{"compound": "orthorhombic TaVPd4", "space_group": "Pmmm, orthorhombic", "method": "DFT (r2SCAN)", "5d orbital population per Ta atom (occupied states)": 3.8, "DOS-weighted average of E − EF over occupied Ta 5d states [eV]": -2.83, "3d orbital population per V atom (occupied states)": 3.7, "DOS-weighted average of E − EF over occupied V 3d states [eV]": -1.62, "4d orbital population per Pd atom (occupied states)": 9.2, "DOS-weighted average of E − EF over occupied Pd 4d states [eV]": -3.43}
{"compound": "Pm3Os2O10", "space_group": "C2/m", "method": "DFT (r2SCAN)", "volume per atom [Å³/atom]": 12.5}
{"compound": "Ag2GeS3", "space_group": "Cmc21", "method": "DFT (r2SCAN)", "theoretical density [g/cm³]": 4.759, "⟨dNN⟩ [angstrom]": 2.311, "lattice parameter a [angstrom]": 11.82, "length of lattice vector b [angstrom]": 7.038, "c-axis lattice parameter [angstrom]": 6.449, "average of the 4 shortest interatomic distances from the Ag site [angstrom]": 2.557, "experimental value": "density = 4.828 g/cm³ (orthorhombic, calculated from lattice parameters, X-ray), a = 11.791, b = 7.079, c = 6.344 Å (diffraction, on the paper's own axes)"}
{"compound": "monoclinic Ag2CdSiTeSe3", "space_group": "Cm, monoclinic", "method": "r2SCAN+rVV10", "ΔE_hull [meV per atom]": 62, "atomization energy per atom [eV atom⁻¹]": 3.23, "theoretical density [g/cm³]": 5.64, "formation energy with SOC [eV atom⁻¹]": -0.340}
{"compound": "triclinic SiTeS", "space_group": "P-1, triclinic", "method": "r2SCAN+rVV10", "formation energy per atom [eV atom⁻¹]": -0.38}
{"compound": "cubic Cu3Ni4ZrO12", "space_group": "Im-3, cubic", "method": "r2SCAN+DMFT at 600 K", "proportion of states on the magnetic ions at the poorer edge of the DMFT band gap, defined as 0 if the gap is absent or set by a broad band [%]": 0.00}
{"compound": "monoclinic Rb2HgAuCl6", "space_group": "C2/m, monoclinic", "method": "hybrid DFT (HSE06)", "theoretical Eg^dir [eV]": 1.49}
{"compound": "Hf2TiNi3PdAs4", "space_group": "Pm", "method": "DFT (r2SCAN)", "mean Bader effective charge QB of Hf [e]": 1.71, "mean Bader effective charge QB of Ti [e]": 1.42, "mean Bader effective charge QB of Ni [e]": -0.20, "mean Bader effective charge QB of Pd [e]": -0.45, "mean Bader effective charge QB of As [e]": -0.95}
{"compound": "polar orthorhombic HfO2", "space_group": "Pca21, orthorhombic", "system": "Hf-site vacancy neighboring interstitial H", "method": "hybrid DFT (HSE06)", "remark": "the host may rearrange around v_Hf–H_i(+1); the host may rearrange around v_Hf–H_i(0)", "(+/0) donor level above the valence band [eV]": 1.35, "donor ionization energy (+/0) [eV]": 4.73}
{"compound": "tetragonal FrNaCdS2", "space_group": "I-4m2, tetragonal", "method": "r2SCAN+rVV10", "me* [m0]": 0.24}
{"compound": "amorphous lanthanum-silicon-oxygen (18.2 at.% La, 18.2 at.% Si and 63.6 at.% O)", "system": "O self-interstitial", "method": "hybrid DFT (HSE06)", "remark": "this method missed its lab check; a learned potential made the glass", "trap level σ over sites (vertical transition -1 → -2, energies from Ev) [eV]": 0.61}
{"compound": "GaN", "system": "As substituting for N neighboring C substituting for Ga", "method": "DFT (r2SCAN)", "remark": "As_N–C_Ga(+1) can rearrange into a lower defect; As_N–C_Ga can rearrange into a lower defect", "binding energy Eb (isolated defects minus complex) for As_N^{0} + C_Ga^{+} ⇌ (As_N-C_Ga)^{+} [eV]": 1.66}
{"compound": "cubic RbEu3F10", "space_group": "Fm-3m, cubic", "method": "DFT (r2SCAN)", "incompressibility [GPa]": 87}
{"compound": "trigonal NaCe2Br6", "space_group": "P-31m, trigonal", "method": "r2SCAN+U", "site-resolved magnetic moment (Ce) [μB]": 1.36}
{"compound": "trigonal ordered Mg0.5Zn0.5O", "space_group": "P3m1, trigonal", "system": "O self-interstitial, growth conditions giving the lowest defect formation energy", "method": "r2SCAN with HSE06 band edges", "remark": "further charges may be stable", "E_f(q = +1, EF = E_VBM) [eV]": 2.00, "E_f(q = 0, EF = E_VBM) [eV]": 2.79, "E_f(q = -1, EF = E_VBM) [eV]": 5.72, "E_f(q = -2, EF = E_VBM) [eV]": 8.53}
{"compound": "triclinic Li3Pu2Cl8", "space_group": "P-1, triclinic", "method": "r2SCAN shifted to the HSE06 gap", "theoretical offset of the absorption onset above the band gap [eV]": 0.00, "photon energy at which the direct absorption coefficient reaches 10 μm⁻¹ [eV]": 0.43, "589 nm absorption coefficient due to k-conserving transitions [per μm]": 0.091, "η_max of an ideal 0.5 μm thick solar cell (direct transitions only) [%]": 4.0}
{"compound": "trigonal AsTeAt", "space_group": "P3m1, trigonal", "method": "r2SCAN+rVV10", "me* [m0]": 0.25}
{"compound": "L12 Ni3Sn", "space_group": "Pm-3m, cubic", "system": "ε_biax = +1% in the (001) plane, all other strains zero", "method": "DFT-PBEsol", "remark": "doubtful: the average over energy may be far from the value at the Fermi level itself, and can even change the other way", "density of states within about 0.2 eV of the Fermi energy [states/eV per atom]": 0.719}
{"compound": "monoclinic KSbP2Se6", "space_group": "P21, monoclinic", "method": "r2SCAN+rVV10 and r2SCAN", "single-crystal elastic constant C44 [GPa]": 16.6, "single-crystal elastic constant C55 [GPa]": 12.9, "single-crystal elastic constant C66 [GPa]": 10.4, "single-crystal elastic constant C15 [GPa]": 2.0, "single-crystal elastic constant C25 [GPa]": -0.5, "single-crystal elastic constant C35 [GPa]": 2.7}
{"compound": "triclinic C14H10CuN2O11Sr", "space_group": "P-1, triclinic", "method": "r2SCAN+rVV10 shifted to the HSE06 gap", "long-wavelength limit of the optical refractive index n∞": 1.80, "ε_inf": 3.24, "index of refraction n for 589 nm light": 1.85, "double refraction at long wavelengths": 0.413, "double refraction for 589 nm light": 0.468, "Abbe's number": 22}
{"compound": "tetragonal SmVO4", "space_group": "I41/amd, tetragonal", "method": "GW (G₀W₀@r2SCAN)", "remark": "4f levels left out", "theoretical VBM–CBM gap [eV]": 5.25}
{"compound": "TlCuGaF6", "space_group": "C2", "method": "DFT (r2SCAN)", "Cu spin moment magnitude (with SOC) [μB]": 0.78, "total spin moment M_spin with spin–orbit coupling (SOC) [μB per formula unit]": 1.00}
{"compound": "Mg2CdTeSe2", "space_group": "Cmc21", "method": "r2SCAN and r2SCAN+rVV10", "frequency of the highest polar LO mode [1/cm]": 318}
{"compound": "cubic CaMg15Si8", "space_group": "F-43m, cubic", "system": "temperature: 300, doping: 20", "method": "a constant relaxation time in r2SCAN", "Seebeck coefficient at room temperature and an electron concentration of 10²⁰ cm⁻³ in the constant relaxation time approximation [uV/K]": -116, "thermopower at room temperature for hole doping of 10²⁰ cm⁻³ within the constant scattering time approximation [uV/K]": 204}